Simulation summary

At the r²SCAN level, Cu8Au4In [Pmm2] shows an optical reflectivity R at 450 nm of 60 %, an optical reflectivity R at 550 nm of 67 %, an optical reflectivity R at 633 nm of 70 % and an optical reflectivity R at 650 nm of 70 %. According to r2SCAN+rVV10 with HSE06 band edges, Cm InGa3N4(010) [wurtzite (11-20)] on Fd-3m Si(100) has a VBO (InGa3N4 − Si) of -1.77 eV and a CBO (InGa3N4 − Si) of -0.70 eV. According to r²SCAN, Zr3Pd4Bi4 [P-43m] has a shear modulus G of 38 GPa and a Young's modulus of 100 GPa. According to MS-B86bl, Ir3GaGe2 [P6/mmm] (remark: doubtful: it includes the strain energy of another functional's geometry) has a formation energy per atom of -0.23 eV/atom. At the r2SCAN+SOC level, C15H10N2S [P-1] shows a spin-orbit-induced spin splitting in the valence band of 0.00 meV, a linear-in-k valence-band spin-splitting parameter of 0.00 eV Å, a magnitude of the conduction-band spin splitting of 0.00 meV and a conduction-band spin-splitting coefficient α of 0.00 eV Å. According to r2SCAN+rVV10, Bi5Al3Cl12 [R-3c] has a formation energy per atom of -1.34 eV/atom. According to r2SCAN+U, BiCr2TaO8 [Cmmm] has an energy above the hull (EAH) of 116 meV/atom, a density ρ of 7.61 g cm⁻³ and a ΔHf (incl. SOC) of -2.145 eV/atom. At the r²SCAN level, Tl2CrO4 [C2/m] shows a V/N of 17.8 Å³ per atom. When it is measured, the volume is 17.84 Å³/atom (292 K, diffraction).